DFT results

Task: estimate the r2SCAN result for TiRuO₄ [Cmmm, orthorhombic].
Answer: interband ε2 (0.5 eV) 1.7, interband ε2 (0.75 eV) 1.2, interband ε2 (1 eV) 3.9, interband ε2 (1.25 eV) 5.9, interband ε2 (1.5 eV) 9.7 and interband ε2 (2 eV) 4.5

Q: What does r²SCAN+rVV10 give for Hg₅ZnSe₂Te₄ [P3m1, trigonal]?
A: The formation energy is -0.22 eV/atom.

Q: What does r2SCAN give for Ta₂V₃Ru [R3̄m, rhombohedral]?
A: The mean Bader charge (Ta) is 0.57 e, the mean Bader charge (V) is 0.29 e and the mean Bader charge (Ru) is -2.02 e.

Task: estimate the PBEsol result for fluorite-type SrBr₂.
Answer: volume 32.5 Å³/atom
Measurements on SrBr2 (P4/n) find a volume of 32.08 Å³/atom (diffraction).

Q: What does r2SCAN give for Pt₂ZnGa₂ [P3̄m1, trigonal]?
A: The bulk modulus is 155 GPa.

Q: What does r²SCAN+SOC give for Ti4PtLi [P4/mmm] (-2.4% biaxial strain in the (110) plane)?
A: The volume is 16.2 Å³/atom.

Task: estimate the r²SCAN+SOC result for Th₂Ni₇ [R3̄m, rhombohedral].
Answer: spin magnetisation 0.07 T

Task: estimate the r2SCAN result for Ti₆FeTe₂ [P6̄2m, hexagonal].
Answer: interband ε2 (0.5 eV) 42, interband ε2 (0.75 eV) 43, interband ε2 (1 eV) 37, interband ε2 (1.25 eV) 34, interband ε2 (1.5 eV) 29 and interband ε2 (2 eV) 22

Q: What does r²SCAN+U give for Li₄MnTiW₂O₁₂ [P1, triclinic]?
A: The hole mass (at 8° from [011]) is 6.5 m_e, the hole mass (at 13° from [01−1]) is 11 m_e and the hole mass (at 9° from the normal to the bc plane) is 14 m_e.

Task: estimate the HSE06+SOC result for valence-band holes in AgCuHgGeS₄ [I4̄, tetragonal].
Answer: Seebeck coefficient at 900 K (doping 1e+18 per cm³) 706 μV/K, Seebeck coefficient at 900 K (doping 1e+19 per cm³) 552 μV/K, Seebeck coefficient at 900 K (doping 1e+20 per cm³) 356 μV/K and Seebeck coefficient at 900 K (doping 1e+21 per cm³) 173 μV/K

Q: What does r2SCAN give for CaZr₂Zn₆ [P6/mmm, hexagonal]?
A: The volume is 17.9 Å³/atom.

Task: estimate the r²SCAN+SOC result for negative charge carriers (e⁻) in Zr₂O(PO₄)₂ [Cmce, orthorhombic].
Answer: highest power factor over relaxation time (300 K) 19 ×10¹⁰ W/(m K² s), highest power factor over relaxation time (600 K) 26 ×10¹⁰ W/(m K² s) and highest power factor over relaxation time (900 K) 25 ×10¹⁰ W/(m K² s)